Calculated properties

orthorhombic LiZr3P4 (Cmmm, no. 65)
functional: DFT-PBEsol
V/N: 17.9 Å³ per atom

TiTaRe2 (P4mm)
functional: DFT-PBE
V/N: 15.9 Å³ per atom

monoclinic NiW2Cl8 (C2/m, no. 12)
functional: r2SCAN+U+rVV10
V/N: 22.9 Å³ per atom

monoclinic Eu2O2Br (C2/m, no. 12)
functional: r2SCAN+rVV10
V/N: 20.3 Å³ per atom

tetragonal CsNbN2 (I-42d, no. 122)
functional: DFT-r2SCAN
V/N: 21.2 Å³ per atom

Rb2SbBrCl4 (Cm)
functional: r2SCAN+rVV10
V/N: 32.0 Å³ per atom

MgPtO2(OH)2 (Pm)
functional: HSE06+D3
V/N: 8.2 Å³ per atom

hexagonal CsPtSb (P6_3/mmc, no. 194)
functional: DFT-PBE
V/N: 35.8 Å³ per atom

NiAs-type nickel(II) sulfide, -1.6% strain applied along the [1-100] axis
functional: DFT-PBEsol
V/N: 12.7 Å³ per atom
measured: unstrained NiS (P63/mmc): volume 13.71 Å³/atom (300 K, diffraction)

orthorhombic AlSe (aluminum monoselenide) (Pnnm, no. 58)
functional: DFT-r2SCAN
V/N: 26.7 Å³ per atom

Gd2AsTe (I41/amd)
functional: DFT-r2SCAN
V/N: 27.9 Å³ per atom

hexagonal Sc2Tc3Si (P6_3/mmc, no. 194)
functional: DFT-r2SCAN
V/N: 16.3 Å³ per atom

orthorhombic Na2YbCdSb2 (Pmc2_1, no. 26)
functional: r2SCAN+rVV10
V/N: 27.0 Å³ per atom

cubic ScRh2Sb (Fm-3m, no. 225)
functional: DFT-PBE
V/N: 16.9 Å³ per atom

Al3NP2 (P3m1), +0.8% biaxial strain in the (11-20) plane
functional: DFT-PBEsol
V/N: 17.0 Å³ per atom

rocksalt sodium hydride
functional: DFT-PBE
V/N: 14.2 Å³ per atom
measured: volume 14.53 Å³/atom (diffraction)

trigonal ZrMoN (P3m1, no. 156)
functional: DFT-PBEsol
V/N: 13.8 Å³ per atom

orthorhombic Li4PdO3 (Pmmm, no. 47)
functional: DFT-r2SCAN
V/N: 9.3 Å³ per atom

monoclinic LiInGeTe4 (Pc, no. 7)
functional: r2SCAN+rVV10
V/N: 33.0 Å³ per atom

antifluorite lithium selenide, +1% strain applied along the [111] axis
functional: DFT-PBE
V/N: 18.3 Å³ per atom
measured: unstrained Li2Se (Fm-3m): volume 18.05 Å³/atom (diffraction)

wurtzite cadmium telluride (P6_3mc, no. 186)
functional: DFT-PBEsol
V/N: 34.2 Å³ per atom
measured: CdTe (F-43m): volume 34.01 Å³/atom (diffraction)

PdTe2 (P-3m1), -3% uniaxial strain along [11-20]
functional: DFT-r2SCAN
V/N: 24.9 Å³ per atom
measured: unstrained PdTe2 (P-3m1): volume 23.90 Å³/atom (113 K, diffraction)

tetragonal RbNdTe4 (P4/nbm, no. 125)
functional: DFT-PBE
V/N: 37.8 Å³ per atom
measured: volume 36.10 Å³/atom (diffraction)

CeV2B6 (Immm), no spin
functional: DFT-PBE
V/N: 9.7 Å³ per atom